Formula & Space group & lab value & Theory & Remark & Result \\
\hline
amorphous La$_{22.4}$Al$_{8.3}$Ti$_{4.2}$Nb$_3$O$_{62}$ & - & - & r²SCAN+rVV10 & a learned potential made the glass & vibrational entropy at room temperature 2.65 k_B per atom; ZPE 63.5 meV per atom \\
VFeP & No. 62 & - & r²SCAN & - & C$_V$ at 50 K 5.4 J/(mol K); C$_V$ at 100 K 24.6 J/(mol K); C$_V$ at 200 K 51.6 J/(mol K); C$_V$ at 298 K 62.4 J/(mol K); C$_V$ at 600 K 71.4 J/(mol K); C$_V$ at 1000 K 73.5 J/(mol K) \\
HfTi$_4$Fe$_5$ & No. 123 & - & r²SCAN & - & formation energy relative to the convex hull 37 meV per atom; E$_{coh}$ per atom 5.03 eV per atom; DOS at the Fermi level 0.18 per eV per atom; γ$_{bare}$ 4.4 mJ/(mol K²); volumetric mass density 8.17 g cm⁻³; ΔH$_f$ (incl. SOC) -0.188 eV per atom \\
KTeOF$_3$ & No. 4 & - & r²SCAN & - & C$_V$ at 50 K 46.2 J/(mol K); C$_V$ at 100 K 79.8 J/(mol K); C$_V$ at 200 K 113.4 J/(mol K); C$_V$ at 298 K 127.8 J/(mol K); C$_V$ at 600 K 142.8 J/(mol K); C$_V$ at 1000 K 147.0 J/(mol K) \\
Mn2CoNi & Cmmm & - & PBEsol+DMFT & - & Sommerfeld coefficient γ 47.64 mJ/(mol K²) \\
TiFeZn & No. 107 & - & r²SCAN & - & formation energy relative to the convex hull 125 meV per atom; E$_{coh}$ per atom 3.74 eV per atom; DOS at the Fermi level 0.68 per eV per atom; γ$_{bare}$ 4.80 mJ/(mol K²); volumetric mass density 6.72 g cm⁻³ \\
Ti$_2$VC$_2$ & No. 12 & - & r²SCAN & - & C$_V$ at 50 K 5.0 J/(mol K); C$_V$ at 100 K 27.5 J/(mol K); C$_V$ at 200 K 67.0 J/(mol K); C$_V$ at 298 K 89.5 J/(mol K); C$_V$ at 600 K 113.5 J/(mol K); C$_V$ at 1000 K 120.5 J/(mol K) \\
SrAg$_2$Zn$_{10}$ & No. 69 & - & r²SCAN & - & formation energy relative to the convex hull 101 meV per atom; E$_{coh}$ per atom 1.81 eV per atom; DOS at the Fermi level 0.37 per eV per atom; γ$_{bare}$ 11.3 mJ/(mol K²); volumetric mass density 7.30 g cm⁻³ \\
RbVCl3 & P63/mmc & - & r²SCAN+U+rVV10 & - & C$_V$ at 50 K 45.5 J/(mol K); C$_V$ at 100 K 82.0 J/(mol K); C$_V$ at 200 K 109.5 J/(mol K); C$_V$ at 298 K 117.5 J/(mol K); C$_V$ at 600 K 123.0 J/(mol K); C$_V$ at 1000 K 124.0 J/(mol K) \\
LaAgSn & No. 187 & - & r²SCAN & - & formation energy relative to the convex hull 73 meV per atom; E$_{coh}$ per atom 4.00 eV per atom; DOS at the Fermi level 0.60 per eV per atom; γ$_{bare}$ 4.26 mJ/(mol K²); volumetric mass density 7.56 g cm⁻³; ΔH$_f$ (incl. SOC) -0.651 eV per atom \\
Bi$_2$P$_4$O$_{13}$ & No. 15 & - & r²SCAN & - & phonon contribution to the entropy (T = 50 K) 36 J/(mol K); phonon contribution to the entropy (T = 100 K) 108 J/(mol K); phonon contribution to the entropy (T = 200 K) 241 J/(mol K); phonon contribution to the entropy (T = 298 K) 352 J/(mol K); phonon contribution to the entropy (T = 600 K) 602 J/(mol K); phonon contribution to the entropy (T = 1000 K) 823 J/(mol K) \\
MgYCu$_2$ & No. 225 & - & PET-OMAD-S (machine-learned potential) & - & softest optical mode frequency at q = 0 (negative if unstable) 88.11 cm-1; mean linear expansion coefficient α at room temperature 16.88 ×10⁻⁶ K⁻¹; heat-capacity-weighted average of the mode Grüneisen parameters at room temperature 1.656; C$_p$(300 K) 97.76 J/(mol K); S_298.15 152.20 J/(mol K) \\
Ca2RhLiN & P4/mmm & - & PBEsol+DMFT & - & Sommerfeld coefficient γ 5.805 mJ/(mol K²) \\
ZnTi$_4$N$_3$ & No. 194 & - & r²SCAN & - & formation energy relative to the convex hull 26 meV per atom; E$_{coh}$ per atom 5.87 eV per atom; DOS at the Fermi level 0.53 per eV per atom; γ$_{bare}$ 10.08 mJ/(mol K²); volumetric mass density 5.53 g cm⁻³ \\
TaSiP & No. 129 & - & r²SCAN & - & formation energy relative to the convex hull 28 meV per atom; E$_{coh}$ per atom 5.99 eV per atom; DOS at the Fermi level 0.23 per eV per atom; γ$_{bare}$ 1.62 mJ/(mol K²); volumetric mass density 8.81 g cm⁻³; ΔH$_f$ (incl. SOC) -0.653 eV per atom \\
Ni$_2$RuPd & No. 123 & - & r²SCAN & - & formation energy relative to the convex hull 109 meV per atom; E$_{coh}$ per atom 4.82 eV per atom; DOS at the Fermi level 0.83 per eV per atom; γ$_{bare}$ 7.80 mJ/(mol K²); volumetric mass density 10.91 g cm⁻³ \\
LiIrF6 & R-3 & - & r²SCAN & - & phonon contribution to the entropy (T = 50 K) 22.4 J/(mol K); phonon contribution to the entropy (T = 100 K) 61.6 J/(mol K); phonon contribution to the entropy (T = 200 K) 137.6 J/(mol K); phonon contribution to the entropy (T = 298 K) 196.8 J/(mol K); phonon contribution to the entropy (T = 600 K) 320.8 J/(mol K); phonon contribution to the entropy (T = 1000 K) 419.2 J/(mol K) \\
VTaGe$_4$ & No. 12 & - & PBEsol+DMFT & - & Sommerfeld coefficient γ 5.814 mJ/(mol K²) \\
MgGaAlTe$_4$ & No. 82 & - & r²SCAN+rVV10 & - & C$_V$ at 50 K 70.7 J/(mol K); C$_V$ at 100 K 116.9 J/(mol K); C$_V$ at 200 K 154.0 J/(mol K); C$_V$ at 298 K 164.5 J/(mol K); C$_V$ at 600 K 172.2 J/(mol K); C$_V$ at 1000 K 173.6 J/(mol K) \\
strontium manganate(VI) (SrMnO4) & No. 14 & - & r²SCAN+U & - & phonon contribution to the entropy (T = 50 K) 13.8 J/(mol K); phonon contribution to the entropy (T = 100 K) 45.0 J/(mol K); phonon contribution to the entropy (T = 200 K) 100.2 J/(mol K); phonon contribution to the entropy (T = 298 K) 142.2 J/(mol K); phonon contribution to the entropy (T = 600 K) 230.4 J/(mol K); phonon contribution to the entropy (T = 1000 K) 302.4 J/(mol K) \\
Y2HfIr3 & P4/mmm & - & r²SCAN & - & formation energy relative to the convex hull 1 meV per atom; E$_{coh}$ per atom 6.92 eV per atom; DOS at the Fermi level 0.41 per eV per atom; γ$_{bare}$ 5.82 mJ/(mol K²); volumetric mass density 13.51 g cm⁻³; ΔH$_f$ (incl. SOC) -0.910 eV per atom \\
AcFePdH6 & P-6m2 & - & r²SCAN & - & formation energy relative to the convex hull 37 meV per atom; E$_{coh}$ per atom 3.26 eV per atom; DOS at the Fermi level 0.45 per eV per atom; γ$_{bare}$ 9.54 mJ/(mol K²); volumetric mass density 7.32 g cm⁻³; ΔH$_f$ (incl. SOC) -0.332 eV per atom \\
SrSb2 & P21/m & - & r²SCAN+rVV10 & - & formation energy relative to the convex hull 0.0 meV per atom; E$_{coh}$ per atom 3.33 eV per atom; DOS at the Fermi level 0.03 per eV per atom; γ$_{bare}$ 0.21 mJ/(mol K²); volumetric mass density 5.76 g cm⁻³; ΔH$_f$ (incl. SOC) -0.820 eV per atom \\
Nb$_4$InC$_2$Sb & No. 187 & - & r²SCAN & - & formation energy relative to the convex hull 48 meV per atom; E$_{coh}$ per atom 6.22 eV per atom; DOS at the Fermi level 0.36 per eV per atom; γ$_{bare}$ 6.80 mJ/(mol K²); volumetric mass density 8.26 g cm⁻³; ΔH$_f$ (incl. SOC) -0.488 eV per atom \\
Cu$_2$AgZn$_2$Al$_2$ & No. 12 & - & r²SCAN & - & formation energy relative to the convex hull 112 meV per atom; E$_{coh}$ per atom 3.02 eV per atom; DOS at the Fermi level 0.28 per eV per atom; γ$_{bare}$ 4.62 mJ/(mol K²); volumetric mass density 7.13 g cm⁻³ \\
tellurium dioxide (TeO2) & No. 19 & TeO2 (P41212): heat capacity = 63.9 J/(mol K) (298 K), standard entropy = 17.7 cal/(mol K) (298 K); TeO2 (P43212): Grüneisen parameter = 0.9 (295 K, from thermal expansion and heat capacity); TeO2 (amorphous): linear thermal expansion coefficient = 15.5 10⁻⁶/K (glass, below glass transition) & r²SCAN & - & softest optical mode frequency at q = 0 (negative if unstable) 54.87 cm-1; mean linear expansion coefficient α at room temperature 15.47 ×10⁻⁶ K⁻¹; heat-capacity-weighted average of the mode Grüneisen parameters at room temperature 0.645; C$_p$(300 K) 58.95 J/(mol K); S_298.15 70.20 J/(mol K) \\
Bi$_2$MnRuO$_8$ & No. 65 & - & r²SCAN+U & - & phonon contribution to the entropy (T = 50 K) 19 J/(mol K); phonon contribution to the entropy (T = 100 K) 67 J/(mol K); phonon contribution to the entropy (T = 200 K) 172 J/(mol K); phonon contribution to the entropy (T = 298 K) 260 J/(mol K); phonon contribution to the entropy (T = 600 K) 446 J/(mol K); phonon contribution to the entropy (T = 1000 K) 594 J/(mol K) \\
TaNbWMo$_3$ & No. 11 & - & r²SCAN & - & formation energy relative to the convex hull 47 meV per atom; E$_{coh}$ per atom 6.64 eV per atom; DOS at the Fermi level 0.47 per eV per atom; γ$_{bare}$ 6.66 mJ/(mol K²); volumetric mass density 12.61 g cm⁻³; ΔH$_f$ (incl. SOC) -0.097 eV per atom \\
Hf$_3$NiN & No. 63 & - & PBEsol+DMFT & - & Sommerfeld coefficient γ 5.050 mJ/(mol K²) \\
Ag$_3$CdCl$_6$ & No. 14 & - & r²SCAN & - & formation energy relative to the convex hull 39 meV per atom; E$_{coh}$ per atom 2.56 eV per atom; DOS at the Fermi level 0.47 per eV per atom; γ$_{bare}$ 11.2 mJ/(mol K²); volumetric mass density 4.67 g cm⁻³ \\
TaNbMo & No. 107 & - & r²SCAN & - & formation energy relative to the convex hull 6 meV per atom; E$_{coh}$ per atom 6.80 eV per atom; DOS at the Fermi level 0.89 per eV per atom; γ$_{bare}$ 6.30 mJ/(mol K²); volumetric mass density 11.97 g cm⁻³; ΔH$_f$ (incl. SOC) -0.133 eV per atom \\
CaCu$_3$Sn$_4$O$_{12}$ & No. 204 & - & r²SCAN+U, quasi-harmonic to first order, at constant pressure, with the electrons' part, if any & - & heat capacity at constant pressure at room temperature (r2SCAN+U) 390 J/(mol K) \\